Simulation summary

[vdW-DF] PdTlRbF3Br (Pm), (001)-plane biaxial strain: +2%, cell clamped out of plane: calculated direct band gap = 1.098 eV
[HSE06 hybrid DFT] Pd3Ni (Cmmm): net magnetic moment μ = 0.55 μ_B/atom
[r²SCAN+rVV10] BeCs4H6 (Cm): energy spacing of the two uppermost valence bands = 0.15 eV
[r2SCAN meta-GGA] Al3TmC3 (P63/mmc): formation energy per atom = -0.48 eV/atom
[r2SCAN meta-GGA] rock-salt ZrP: mean atomic volume = 18.5 A^3/atom [lab value: volume 18.30 Å³/atom (diffraction)]
[r²SCAN+rVV10] SnTeSe4 (P2/m): DOS at the Fermi level (SOC included) = 0.04 per eV per atom
[r²SCAN+U] (110)-oriented A-phase VO2 surface (P4/ncc), top layer 2 O, then VO, from the bulk band edges: VBM depth below vacuum = 5.82 eV
[r²SCAN+rVV10] Ba2Au2Sb (C2/m): maximum ρλ over the transport axes = 103 ×10⁻¹⁶ Ω m²
[SevenNet-0 (machine-learned potential)] Au4InSb3O8 (R-3m): mean atomic volume = 17.1 A^3/atom
[r²SCAN with spin–orbit coupling] AgNbO3 (Cmcm) (remark: The undoped crystal's own electrons and holes change the coefficient by 10 μV/K or more up to 10¹⁸ per cm³ at 900 K, and the second set's often at heavier doping and lower temperature too. Those values hang on the gap, and on giving electrons and holes the same relaxation time. r2SCAN usually makes a gap too narrow. HSE06 gives these bands a gap of 2.36 eV): intrinsic conductivity normalised by the relaxation time τ at 900 K = 0.0055 ×10¹⁸ per Ω m s
[r2SCAN meta-GGA] Lu3Si5 on Si(110), with segregated As: interfacial energy = 0.51 J m-2
[r2SCAN meta-GGA] Ni3Sb2S2 (C2/m): electronic DOS at the Fermi energy = 0.29 per eV per atom